{"formula": "hexagonal Ca₂Cu₂SbAs", "sg": "P6̄m2", "xc": "r2SCAN meta-GGA", "formation energy from the elements [eV/atom]": -0.8}
{"formula": "In5AlP2As4", "sg": "P1", "case": "Sn substituting for In (site 1 of 5), 1 in 15", "xc": "HSE06 hybrid DFT", "remark": "doubtful: the k-mesh, or the interpolation on it, may be too coarse", "calculated largest eigenvalue gap in the neighborhood of the Fermi level [eV]": 0.750}
{"formula": "half-Heusler MnPdSb", "xc": "r2SCAN meta-GGA", "mean Bader basin volume V_Bader of Mn [Å3]": 13.6, "mean Bader basin volume V_Bader of Pd [Å3]": 20.5, "mean Bader basin volume V_Bader of Sb [Å3]": 25.6}
{"formula": "K3GaSe3", "sg": "P21/c", "xc": "r2SCAN+rVV10", "dNN(Ga–Se) [Å]": 2.37, "dNN(K–Se) [Å]": 3.21}
{"formula": "monoclinic TaNb₃N₄O₄", "sg": "Cm", "xc": "MACE-MPA-0 (machine-learned potential)", "remark": "without LO-TO splitting", "highest Γ-point phonon frequency [1/cm]": 881}
{"formula": "monoclinic RbHBrI", "sg": "Pm", "xc": "DFT-LDA", "remark": "doubtful: it includes the strain energy of another functional's geometry", "formation energy from the elements [eV/atom]": -1.1}
{"formula": "orthorhombic LuRuB₄", "sg": "Pbam", "xc": "r2SCAN meta-GGA", "lutetium electric field gradient (Vzz) [×10²¹ V/m²]": 7.05, "electric field gradient asymmetry η at the lutetium nucleus": 0.66, "Lu NQCC (absolute value) [MHz]": 595, "position of the highest-frequency peak in the lutetium NQR spectrum [MHz]": 122, "ruthenium electric field gradient (Vzz) [×10²¹ V/m²]": 4.95, "electric field gradient asymmetry η at the ruthenium nucleus": 0.55}
{"formula": "orthorhombic CeYTe₃", "sg": "Cmcm", "xc": "r2SCAN+rVV10 shifted to the HSE06 gap", "calculated absorption edge offset above Eg [eV]": 0.73, "direct absorption onset at α = 10 μm⁻¹ [eV]": 2.29, "direct-transition absorption coefficient α(589 nm) [per μm]": 6.6, "maximum theoretical PV efficiency for a 0.5-micrometer-thick absorber (direct absorption only) [%]": 8.7}
{"formula": "monoclinic Ag₃In", "sg": "C2/m", "observed": "Ag3In (Pm-3m): volume 17.79 Å³/atom (diffraction)", "xc": "r2SCAN meta-GGA", "V/N [Å^3/atom]": 18}
{"formula": "orthorhombic ErCoSi₂", "sg": "Cmcm", "xc": "r2SCAN meta-GGA", "imaginary part of the interband dielectric function at 3 eV": 12, "imaginary part of the interband dielectric function at 5 eV": 9.5}
{"formula": "MnCo", "sg": "Pmma", "case": "+1% biaxial strain in the (001) plane", "xc": "PET-OMat-S (machine-learned potential)", "V/N [Å^3/atom]": 11}
{"formula": "tetragonal CuS₂", "sg": "P4̄2₁m", "xc": "r2SCAN, from the Fermi surface", "average unscreened plasma frequency [eV]": 2.99}
{"formula": "orthorhombic Ni₆CuAl₅", "sg": "Immm", "xc": "r2SCAN meta-GGA", "elastic shear modulus [GPa]": 66.2, "Young's modulus [GPa]": 177, "ν": 0.34, "volumetric mass density [g cm⁻³]": 6.58, "modulus of hydrostatic compression [GPa]": 179, "elastic anisotropy index Aᵁ": 5.7}
{"formula": "tetragonal CuMg₂GaS₄", "sg": "I4̄", "xc": "DD-r2SCANH with spin-orbit coupling", "calculated band-gap energy [eV]": 3.5}
{"formula": "NiSbO2", "sg": "C2221", "xc": "r2SCAN+U", "size of the spin moment per nickel atom with spin-orbit interaction included [μ_B]": 1.04}
{"formula": "orthorhombic V₆RuIr", "sg": "Amm2", "xc": "r2SCAN meta-GGA", "real dielectric function ε1(633 nm)": -2.4, "imaginary part of the relative permittivity at 633 nm": 35}
{"formula": "rhombohedral CsPbF₃", "case": "mobile holes (h⁺)", "xc": "HSE06 + SOC", "(S²σ/τ)_max at T = 300 K [×10¹⁰ W/(m K² s)]": 3.2, "(S²σ/τ)_max at T = 600 K [×10¹⁰ W/(m K² s)]": 8.9, "(S²σ/τ)_max at T = 900 K [×10¹⁰ W/(m K² s)]": 19}
{"formula": "tetragonal ZnInAlSe₄", "sg": "I4̄", "xc": "HSE06 hybrid DFT", "calculated direct gap Eg^dir [eV]": 2.47, "calculated band-gap energy (incl. SOC) [eV]": 2.32, "calculated smallest same-k valence-to-conduction gap with SOC [eV]": 2.32}
{"formula": "rhombohedral ordered ZnTe₀.₅Se₀.₅", "sg": "R3m", "xc": "r2SCAN+rVV10", "V/N [Å^3/atom]": 25}
{"formula": "SiGe9", "sg": "I-4m2", "case": "+1.6% uniaxial strain along [110], other dimensions held", "xc": "Tersoff (force field)", "energy relative to the unstrained structure [meV per atom]": 2.442, "uniaxial stress (tension positive) [GPa]": 2.171}
{"formula": "rhombohedral La₂PdPt₆B", "sg": "R3̄m", "xc": "r2SCAN meta-GGA", "Pd NQCC (absolute value) [MHz]": 183, "position of the highest-frequency peak in the palladium NQR spectrum [MHz]": 55.0, "electric field gradient asymmetry η at the boron nucleus": 0.00, "position of the highest-frequency peak in the boron NQR spectrum [MHz]": 0.078}
{"formula": "monoclinic CsTlZn₂Cl₆", "sg": "C2/c", "xc": "r2SCAN+rVV10", "mean Bader basin volume V_Bader of Cs [Å3]": 39.5, "mean Bader basin volume V_Bader of Tl [Å3]": 31.8, "mean Bader basin volume V_Bader of Zn [Å3]": 12.8, "mean Bader basin volume V_Bader of Cl [Å3]": 34.5}
{"formula": "tetragonal Bi₂PdO₄", "sg": "P4/ncc", "xc": "r2SCAN meta-GGA", "ε∞": 6.57, "ionic permittivity": 12.0, "refractive index": 2.56, "double refraction": 0.037, "below-gap reflectance": 0.192, "clamped-ion polarisability [Å³ per formula unit]": 17.3}
{"formula": "ferroelectric orthorhombic ZrO₂", "case": "Fe interstitial, at the defect's most favorable μ limit", "xc": "r2SCAN with HSE06 band edges", "remark": "further charges may be stable", "ΔEf(q = +4) with the Fermi energy at the VBM [eV]": -5.88, "ΔEf(q = +3) with the Fermi energy at the VBM [eV]": -4.74, "ΔEf(q = +2) with the Fermi energy at the VBM [eV]": -2.60, "ΔEf(q = 0) with the Fermi energy at the VBM [eV]": 4.33, "ΔEf(q = -1) with the Fermi energy at the VBM [eV]": 8.52}
{"formula": "trigonal Ru₃Ag₂Co₇", "sg": "P3m1", "xc": "PET-OMat-S (machine-learned potential)", "G_Hill [GPa]": 81.65, "VRH-averaged elastic modulus E [GPa]": 210.2, "c11 [GPa]": 313.7, "c12 [GPa]": 121.2, "c13 [GPa]": 84.23, "c33 [GPa]": 283.3}
{"formula": "Sr2AlNbO6", "sg": "I4/m", "case": "+1.2% uniaxial strain along [110]", "xc": "DFT (PBEsol)", "energy relative to the unstrained structure [meV per atom]": 1.244, "uniaxial stress (tension positive) [GPa]": 2.804}
{"formula": "CuBr (110) [F4̄3m]/AlGaAs₂ (100) [P4̄m2] [zincblende (110)]", "xc": "HSE06 hybrid DFT", "remark": "not checked against measurements", "ΔEv (CuBr relative to AlGaAs₂) [eV]": -0.60, "ΔEc (CuBr relative to AlGaAs₂) [eV]": -0.18}
{"formula": "VO₂(M1)", "sg": "P2₁/c", "observed": "volume 9.84 Å³/atom (diffraction)", "xc": "r2SCAN+U", "V/N [Å^3/atom]": 10}
{"formula": "cubic CuCoMn₄S₈", "sg": "F4̄3m", "xc": "r2SCAN meta-GGA", "elastic shear modulus [GPa]": 34, "Young's modulus [GPa]": 89}
{"formula": "monoclinic SrB₂S₄", "sg": "P2₁/c", "xc": "r2SCAN meta-GGA", "K/G": 1.83, "longitudinal elastic wave velocity (vl) [km/s]": 5.45, "transverse sound velocity [km/s]": 3.06, "vm [km/s]": 3.41, "Debye temperature θD [K]": 380, "minimum lattice thermal conductivity [W/m·K]": 0.90}
{"formula": "TiNiCuIn", "sg": "F-43m", "case": "(100) surface, ending in half a plane of NiCu over TiIn", "xc": "r2SCAN meta-GGA", "E_vac − EF [eV]": 4.4}
{"formula": "orthorhombic Ba₃MgSi₂", "sg": "Ibam", "case": "temperature: 600 K", "xc": "r2SCAN meta-GGA", "lattice thermal conductivity along the a axis [W/m·K]": 0.70, "LTC along the b-axis [W/m·K]": 0.72, "κ_lat (c axis) [W/m·K]": 0.85}